Calculated properties

* Ca3Cr2O7 (space group I4/mmm): hybrid DFT (HSE06) sizes of the largest moments within atomic spheres (Cr) 1.62 μB
* Ba₂PaO₄ (space group Pbam): hybrid DFT (HSE06) sizes of the largest moments within atomic spheres (Pa) 0.13 μB
* gold difluoride (AuF₂) (space group Immm): hybrid DFT (HSE06) sizes of the largest moments within atomic spheres (Au) 0.57 μB
* KTc₂O₂F₉ (space group P2/c): hybrid DFT (HSE06) sizes of the largest moments within atomic spheres (Tc) 0.46 μB, sizes of the largest moments within atomic spheres (O) 0.10 μB
* Mn(BF4)F (space group C2/c): hybrid DFT (HSE06) sizes of the largest moments within atomic spheres (Mn) 4.14 μB
* Cu₃MoO₅(SO₄) (space group Pnma): hybrid DFT (HSE06) sizes of the largest moments within atomic spheres (Cu) 0.77 μB, sizes of the largest moments within atomic spheres (O) 0.16 μB
* Sr₃Ca₅Mn₇FeO₂₄ (space group Cm): hybrid DFT (HSE06) sizes of the largest moments within atomic spheres (Fe) 3.43 μB, sizes of the largest moments within atomic spheres (Mn) 2.64 μB
* Co₃Cr₃Sb₂O₁₆ (space group P1): hybrid DFT (HSE06) sizes of the largest moments within atomic spheres (Cr) 1.73 μB, sizes of the largest moments within atomic spheres (Co) 1.01 μB
* CeNi₂F₈ (space group C2/m): hybrid DFT (HSE06) sizes of the largest moments within atomic spheres (Ni) 1.78 μB
* Rb2K2PdO4 (space group C2/m): hybrid DFT (HSE06) sizes of the largest moments within atomic spheres (Pd) 0.68 μB, sizes of the largest moments within atomic spheres (O) 0.34 μB
* Fe₂Pd(P₂O₇)₂ (space group P2₁/c): hybrid DFT (HSE06) sizes of the largest moments within atomic spheres (Fe) 4.07 μB
* K2TlCuF6 (space group Fm-3m): hybrid DFT (HSE06) sizes of the largest moments within atomic spheres (Cu) 0.81 μB, sizes of the largest moments within atomic spheres (Tl) 0.18 μB
* Co₂P₃O₁₀ (space group P1̄): hybrid DFT (HSE06) sizes of the largest moments within atomic spheres (Co) 3.01 μB, sizes of the largest moments within atomic spheres (O) 0.16 μB
* Ba₂Cu₂NiF₁₂ (space group P1̄): hybrid DFT (HSE06) sizes of the largest moments within atomic spheres (Ni) 1.66 μB, sizes of the largest moments within atomic spheres (Cu) 1.25 μB, sizes of the largest moments within atomic spheres (F) 0.17 μB
* CaNiRuP2 (space group I-4m2): hybrid DFT (HSE06) sizes of the largest moments within atomic spheres (Ni) 0.56 μB, sizes of the largest moments within atomic spheres (Ru) 0.26 μB
* Cu₆NbWTe₈ (space group P4̄m2): hybrid DFT (HSE06) sizes of the largest moments within atomic spheres (W) 0.58 μB
* Ba3YMo2O9 (space group Cm): hybrid DFT (HSE06) sizes of the largest moments within atomic spheres (Mo) 0.96 μB
* GaTiSnCl₆ (space group C2): hybrid DFT (HSE06) sizes of the largest moments within atomic spheres (Ti) 0.82 μB
* CeTe2 (space group Immm): hybrid DFT (HSE06) sizes of the largest moments within atomic spheres (Ce) 1.00 μB; vs expt.: CeTe2 (P4/nmm): ordered moment = 0.98 μB (for Ce, neutron powder diffraction)
* C12H10CuN12 (space group P-1): hybrid DFT (HSE06) sizes of the largest moments within atomic spheres (Cu) 0.74 μB
* TlMoBr₅ (space group P1̄): hybrid DFT (HSE06) sizes of the largest moments within atomic spheres (Mo) 1.50 μB
* PtRhF₆ (space group P1̄): hybrid DFT (HSE06) sizes of the largest moments within atomic spheres (Pt) 0.56 μB
* CaV₄O₉ (space group P4/n): hybrid DFT (HSE06) sizes of the largest moments within atomic spheres (V) 0.70 μB
* W₃O₈ (space group Pbam): hybrid DFT (HSE06) sizes of the largest moments within atomic spheres (W) 0.46 μB
* Li₂CrO₂ (space group Immm): hybrid DFT (HSE06) sizes of the largest moments within atomic spheres (Cr) 2.92 μB
* Fe(CO₃)(SO₄) (space group P1̄): hybrid DFT (HSE06) sizes of the largest moments within atomic spheres (Fe) 3.99 μB, sizes of the largest moments within atomic spheres (O) 0.37 μB
* CoScF₅ (space group C2/c): hybrid DFT (HSE06) sizes of the largest moments within atomic spheres (Co) 2.61 μB
* KNaMoBr6 (space group P-31c): hybrid DFT (HSE06) sizes of the largest moments within atomic spheres (Mo) 1.53 μB
* KVCl₂F (space group P4/mmm): hybrid DFT (HSE06) sizes of the largest moments within atomic spheres (V) 2.21 μB
* cubic SrVO₃ (space group Pm3̄m): hybrid DFT (HSE06) sizes of the largest moments within atomic spheres (V) 0.80 μB
* TlHgV₂Br₈ (space group P1): hybrid DFT (HSE06) sizes of the largest moments within atomic spheres (V) 1.73 μB, sizes of the largest moments within atomic spheres (Hg) 0.36 μB
* AgOsOCl₄ (space group P1̄): hybrid DFT (HSE06) sizes of the largest moments within atomic spheres (Os) 0.23 μB, sizes of the largest moments within atomic spheres (Ag) 0.10 μB